When rhombohedral PbNiO3 in R3c is calculated with r²SCAN+U fit to orders, the spin-wave bandwidth from exchange constants fitted to magnetic orderings is 47 meV, the Curie-Weiss temperature from energy mapping is -188 K, the spin-wave speed c from a spin model fitted to the energies of magnetic orderings is 16.4 km s⁻¹ and the MFA antiferromagnetic transition temperature T_N by energy-mapping analysis is 181 K.
When tetragonal SrCuF4 in I4/mcm is calculated with r²SCAN+rVV10, the largest local moment is 0.76 μ_B, the μ_0M is 0.00 T and the magnetic energy difference ΔE = E_other − E_FM (lowest-energy other order) is -1 meV per magnetic atom.
When tetragonal Rh2IrPtAl4 in P4/mmm is calculated with DFT-r2SCAN, the ΔH_f is -1.09 eV atom⁻¹.
When 4H-GaP is calculated with r²SCAN+rVV10, the mass density is 4.16 g cm⁻³, the decomposition energy (negative if stable) is -433 meV atom⁻¹ and the energy of cohesion is 3.80 eV atom⁻¹. Measurements on GaP (F-43m) find a cohesive energy of 167 kcal/mol. Measurements on GaP (cubic -43m, F-43m) find a density of 4130 kg/m³.
We ran DFT-r2SCAN on Zr6FeBi2 in P-62m and found that its ΔH_f is -0.34 eV atom⁻¹.
We ran DFT-r2SCAN on AlB2-type VB2 in P6/mmm (+6.75% shear strain between [0001] and [11-20]) and found that its mean density of states in a window of roughly ±0.2 eV centred on E_F is 0.380 states/eV per atom, its Fermi-surface average of v_F is 5.098 10⁵ m/s, its intraband plasma frequency ω_p (isotropic average) is 6.136 eV, its orientationally averaged ρλ figure of merit is 7.350 10⁻¹⁶ Ω m², its E_strain is 26.01 meV atom⁻¹ and its shearing stress is 16.00 GPa.
We ran PET-OMAD-S (machine-learned potential) on rhombohedral Al2SbP in R-3m (remark: without LO-TO splitting) and found that its highest optical phonon frequency at Γ is 310 1/cm.
We ran r²SCAN+rVV10 on tetragonal Ba2Sn in P42/mnm and found that its mass density is 3.80 g cm⁻³, its energy of cohesion is 3.15 eV atom⁻¹ and its DOS(E_F) is 0.182 per eV per atom.
We ran DFT-PBEsol on cuprite Cu2O (pressurized to 8 GPa) (remark: without LO-TO splitting) and found that its highest optical phonon frequency at Γ is 714 1/cm. When Cu2O (cuprite, Pn-3m) at ambient pressure is measured, the highest zone-centre phonon is 605 cm⁻¹ (single crystal, infrared reflectance with Kramers-Kronig transformation).
We ran PBE force theorem on tetragonal Li3Mn2NiAs3 in P4/nmm (transition: Néel) and found that its θ_CW (magnetic force theorem) is -2454 K, its magnon bandwidth from the magnetic force theorem is 162 meV and its spin-wave velocity (magnetic force theorem) is 39.0 km s⁻¹.
We ran r²SCAN+rVV10 on orthorhombic Ag3TeI in Pmmn and found that its ΔH_f is -0.09 eV atom⁻¹.
When orthorhombic SrTiO3 in Imma is calculated with DFT-PBE, the net magnetic moment μ is 0.00 Bohr magnetons per atom.
We ran DFT-r2SCAN on YAl2 in Fd-3m and found that its intrinsic resistivity at 300 K is 28.8 micro-ohm cm.
We ran linear response in PBEsol on tetragonal SrSnP in P4/nmm and found that its electron-phonon coupling constant is 0.48. As measured, it has an electron–phonon coupling constant of 0.55 (tetragonal CaGaN type, single crystal, by McMillan's formula, heat capacity with inverted McMillan formula).
We ran mBJ on layered LiRhO2 in R-3m and found that its calculated direct band gap is 2.943 eV.
When tetragonal Na6Li2Hg in P4/nmm is calculated with DFT-r2SCAN, the flat-surface absorptance averaged over the solar spectrum is 9 %, the −Re(ε)/Im(ε) at a wavelength of 555 nm is 5.58, the reflectance at 555 nm is 89 %, the daylight transmittance at a film thickness of 10 nm is 70 %, the reflectivity difference ΔR between polarisations at λ = 555 nm is 7 points and the ratio of the two largest principal plasma energies (smaller/larger) is 1.
We ran DFT-PBE on cubic RbAg3Br4 in Pm-3m and found that its B_0 is 27 GPa.
When LaY3P4 in Cmmm is calculated with r²SCAN+rVV10, the atomic volume is 24.0 Å³/atom.
We ran r²SCAN+D4 on monoclinic Bi3CdO5I in P21 and found that its atomic volume is 19.8 Å³/atom.
We ran rev-vdW-DF2 on tetragonal TaBS4 in I41/amd and found that its net magnetic moment μ is 0.00 Bohr magnetons per atom.
When cubic BeTi2O4 in F-43m is calculated with DFT-PBE, the calculated band gap is 0.00 eV.
When rock-salt SrS (uniaxial strain ε = +2.4% along [111]) is calculated with DFT-PBEsol, the lowest Γ-point phonon frequency excluding acoustic modes (imaginary reported as negative) is 179.7 1/cm, the lattice thermal conductivity at 300 K, averaged over x, y and z is 11.27 W/(m K), the κ_L (⊥ c, 300 K) is 11.30 W/(m K), the c-axis κ_lat at 300 K is 11.21 W/(m K) and the average κ_L at 300 K (isotopically pure) is 11.36 W/(m K).
We ran r²SCAN+rVV10 on tetragonal Ba2CuN2 in I4/mmm and found that its atomic volume is 21.2 Å³/atom.
When hexagonal Os7Si3B5 in P-62m is calculated with DFT-r2SCAN, the mass density is 14.58 g cm⁻³, the decomposition energy (negative if stable) is 333 meV atom⁻¹, the energy of cohesion is 6.78 eV atom⁻¹ and the DOS(E_F) is 0.30 per eV per atom.
When a sheet of CuI (two layers, turned 180°, I over I) is calculated with PBEsol+D3(BJ)+SOC, the CBM depth below vacuum is 2.91 eV.
When rhombohedral La2SeBr2 in R-3m is calculated with r²SCAN+rVV10, the net magnetic moment μ is 0.00 Bohr magnetons per atom.
When orthorhombic KY(SeO3)2 in Pnma is calculated with DFT-r2SCAN, the mass density is 3.78 g cm⁻³, the decomposition energy (negative if stable) is -34 meV atom⁻¹ and the energy of cohesion is 4.65 eV atom⁻¹. As measured, it has a density of 3.831 g/cm³ (calculated from X-ray cell).
We ran r²SCAN+rVV10 on orthorhombic La2RhN3 in Immm and found that its mass density is 7.65 g cm⁻³, its energy of cohesion is 5.94 eV atom⁻¹ and its DOS(E_F) is 0.368 per eV per atom.
We ran DFT-r2SCAN on tetragonal TiFe2Zn in I4/mmm and found that its atomic volume is 13.2 Å³/atom.
We ran r²SCAN+rVV10 on RbCdAs in Pnma and found that its atomic volume is 26.8 Å³/atom.
When cubic Cs2ThCl6 in Fm-3m is calculated with r²SCAN+rVV10, the mass density is 3.94 g cm⁻³, the decomposition energy (negative if stable) is 17 meV atom⁻¹ and the energy of cohesion is 4.29 eV atom⁻¹.
We ran r²SCAN+rVV10 on trigonal Sn2F in P-3m1 and found that its net magnetic moment μ is 0.00 Bohr magnetons per atom.